DFT results

formula	space group	case	functional	remark	result	observed
β-quartz SiO₂	-	+0.8% axial strain in the [0001] direction	LDA	-	volume 13.6 Å³ per atom	unstrained SiO2 (P6222): volume = 13.23 Å³/atom (diffraction)
intermetallic LiZnGa	P6₃/mmc	-	r2SCAN	-	density 5.06 g/cm³; cohesive energy 2.20 eV/atom; states at Fermi level 0.23 per eV per atom	-
pyrite FeS₂	-	-	r²SCAN + SOC	The undoped crystal's own electrons and holes change the coefficient by 10 μV/K or more up to 10¹⁸ per cm³ at 600 K and up to 10²⁰ at 900 K, and the second set's often at heavier doping and lower temperature too. Those values, of which some even have their sign reversed, hang on the gap, and on giving electrons and holes the same relaxation time. r2SCAN usually makes a gap too narrow; The holes are so heavy that they may hop rather than move in bands, which the calculation assumes	undoped Seebeck coefficient (600 K) -637 μV/K; undoped Seebeck coefficient (900 K) -415 μV/K	-
Li2Ag4P6O18·2H2O	P-1	-	r2SCAN	-	electrons per atom (filled shells, Ag 4d) 9.9; band centre from the valence band top (filled shells, Ag 4d) -1.25 eV; electrons per atom (filled shells, H 1s) 0.3; band centre from the valence band top (filled shells, H 1s) -7.81 eV; electrons per atom (filled shells, P 3p) 1.1; band centre from the valence band top (filled shells, P 3p) -6.60 eV	-
uranium rhodium antimonide (U₃Rh₃Sb₄)	I4̄3d	-	r2SCAN	-	states at the Fermi level 1.02 per eV per atom	-
cadmium zinc fluoride (Cd₃ZnF₈)	Pm3̄m	-	r2SCAN	-	nearest neighbours (Zn–F) 2.22 Å; nearest neighbours (Cd–F) 2.32 Å	-
intermetallic Ir₃CuAl₄	I4/mmm	ordered I4/mmm structure with 50% unlike-atom pairs	PBEsol	-	volume 13.3 Å³ per atom	-
gallium tin germanide (GaSn₂Ge)	I4̄2d	-	r2SCAN	-	wavelength (dip in reflectance) 550 nm; reflectance (dip in reflectance) 31 %	-
strontium cobalt hydride (Sr₂CoH₅)	I4mm	-	PBEsol	-	elastic constant C13 21.75 GPa; elastic constant C33 97.45 GPa; elastic constant C44 26.43 GPa; Poisson's ratio (Hill average) 0.231; longitudinal speed of sound in a polycrystal 4.666 km/s; transverse speed of sound in a polycrystal 2.758 km/s	-
cesium sodium phosphide (CsNa₂P)	Pmmn	-	r²SCAN+rVV10	-	distance to the next valence band 0.04 eV	-
barium indium tin oxide (BaIn₂SnO₆)	R3	-	LDA	-	hole mass (harmonic mean over directions) 2.563 m_e	-
intermetallic HfZr₄	Immm	-	HSE06	doubtful: the cells may differ in a second way, such as a distortion that only some of them made, so their differences needn't come from the stated change	lowest optical phonon at the zone centre (negative if imaginary) 59.81 cm⁻¹	-